Formula  Space group  Case  Method  Remark  Calculated band gap [eV]  measured
cubic antiperovskite Ca3OPb  -  -  HSE06 hybrid DFT  -  0.4  -
tetragonal FHNa2  No. 123  -  DFT (PBE)  -  3.5  -
In2GaP3  I-4m2  -  HSE06@PBE  -  1.6  -
yellow-phase cesium tin iodide  -  -  HSE06 hybrid DFT  -  2.7  -
sodium tetrachlorobismuthate  -  isolated sheet  HSEsol  -  3.7  -
zinc blende cadmium selenide  No. 216  (111) in-plane biaxial strain of +2.4%, no out-of-plane cell relaxation  DFT (PBEsol)  -  0.3  unstrained CdSe (zincblende, F-43m): band gap 1.7 eV (300 K)
cubic sodium hydride  No. 225  pressurized to 6 GPa  PBE0@PBE  -  5.9  -
cubic AuGeSc  No. 216  -  r2SCAN meta-GGA  -  0.4  -
Mo3CP  Cmcm  -  r2SCAN meta-GGA  -  0.0  -
tetragonal Os2Si2Y  No. 139  -  DFT (PBE)  -  0.0  -
RbK3Pt2Te4  Pmm2  -  HSE06 hybrid DFT  -  1.5  -
CsSn2IBr4  I4/mcm  -  DD-RSH-CAM with spin-orbit coupling  -  3.0  -
cubic SrTl3  No. 221  -  DFT (PBEsol)  -  0.0  -
orthorhombic CuRbS4Y2  No. 63  -  r2SCAN+rVV10  -  1.2  -
Zr2IrAuSn2  R3m  (11-20) surface, 4.5 Å film  HSE06@PBE  doubtful: the step to a band edge, which was taken from another method's bands, may not hold here  0.5  -
rhombohedral Bi2ClLaO4  No. 166  -  r2SCAN meta-GGA  -  3.4  Bi2ClLaO4 (P21/c): band gap 2.79 eV (powder, optical absorption edge)
zinc blende boron arsenide  -  uniaxially strained by +1.2% along [111]  DFT-LDA  -  1.1  unstrained BAs (cubic (zinc blende), F-43m): band gap 1.82 eV (single crystal, 300 K, UV-visible absorption)
Y2InGaO6  P-6m2  -  DFT (PBEsol)  -  2.3  -
hexagonal barium hexagallate  No. 186  -  HSE06 hybrid DFT  -  4.1  -
tetragonal Cs2Hg3Te4  No. 132  -  r2SCAN+rVV10  -  0.5  -
CaBe3Zn  I4mm  -  r2SCAN meta-GGA  -  0.0  -
tetragonal AgGaTe4Zn2  No. 121  -  DD-r2SCANH with spin-orbit coupling  -  1.6  -
ZrO2  Pbcn  -  r2SCAN meta-GGA  -  4.8  ZrO2 (phase not stated): band gap 5.8 eV (indirect)
defect chalcopyrite cadmium indium telluride  -  -  HSE06 hybrid DFT  -  1.7  band gap 1.26 eV
thortveitite-type cadmium pyroarsenate  No. 12  -  PBE0@PBE  -  4.0  -
CrTh2TiN6  R3  -  HSE06 hybrid DFT  -  1.6  -
rhombohedral cesium hexafluoroniobate  No. 148  -  DFT (PBEsol)  -  5.6  -
CsAuH2  P4/mmm  -  HSE06 hybrid DFT  -  2.8  -
orthorhombic PdSe3Sr2  No. 71  -  r2SCAN meta-GGA  -  0.0  -
trigonal AsGa2InP2  No. 156  -  r2SCAN meta-GGA  -  1.0  -
tetragonal CuO5Sr2Ti  No. 123  -  r2SCAN meta-GGA  -  1.5  -
tetragonal NaOs2Si2  No. 139  -  r2SCAN meta-GGA  -  0.0  -